HSEsol predicts that monoclinic ordered Sn0.4375Si0.0625Ge0.5 (space group Cm) has an average DOS within approximately ±0.4 eV of the Fermi level of 0.080 states/eV per atom. HSE06 gives monoclinic Li3Sc(BO3)2 (space group P2_1/c) a computed direct gap E_g^dir of 6.75 eV. In experiments on FeSi (P213), the Debye temperature is 680 K (B20, from elastic constants). B3LYP predicts that naquite (iron monosilicide) has a Θ_D of 610 K. r²SCAN predicts that CaPt4Ga2 (space group P42/mnm) has a computed band gap including spin-orbit coupling of 0.00 eV. r²SCAN gives hexagonal La2GaAl2Sb (space group P-6m2) an average DOS within approximately ±0.2 eV of the Fermi level of 0.227 states/eV per atom. r²SCAN gives tetragonal Nb3Ir5 (space group I4/mmm) a V/N of 15 A^3/atom. r²SCAN gives monoclinic Ti6MoIn5 (space group C2/m) a net spin moment of 0.0 μB/atom. r2SCAN with HSE06 band edges gives N on O's site in Mg6GeO8 (space group Fm-3m) (site 24e at 0.23 0 0) an E(+1/+2) - E_VBM of 0.54 eV, an E_CBM - E(+1/+2) of 5.65 eV, an E(0/+1) - E_VBM of 1.45 eV, a donor ionization energy (0/+1) of 4.74 eV, an acceptor ionization energy (-1/0) of 2.71 eV and an E_CBM - E(-1/0) of 3.47 eV. r²SCAN predicts that triclinic ordered Hf0.75Zr0.25O2 (space group P-1) has a 1D u_rms(Hf) at 0 K of 0.026 angstrom, a 1D u_rms(Zr) at 0 K of 0.031 angstrom and a 1D u_rms(O) at 0 K of 0.052 angstrom. In the lab, Ti3GeC2 (P63/mmc) shows a shear modulus of 145 GPa (polycrystal, 298 K, resonant ultrasound spectroscopy), a Young's modulus of 321 GPa (300 K, resonant ultrasound spectroscopy) and a Poisson's ratio of 0.19 (300 K, ultrasonic pulse echo). r2SCANh gives hexagonal Ti3GeC2 (space group P6_3/mmc) a polycrystalline shear modulus G of 145 GPa, an isotropic Young's modulus of 348 GPa, a ν_iso of 0.199, an elastic modulus C11 of 393 GPa, an elastic modulus C12 of 101 GPa and an elastic modulus C13 of 97.6 GPa. r2SCAN+rVV10 gives rhombohedral Ca7SeCl12 (space group R-3) a computed energy band gap of 5.0 eV. PBEsol gives the (11-20) surface of RuCoPbO6 (space group P312) (10.1 Å film) a net spin moment of 0.1 μB/atom.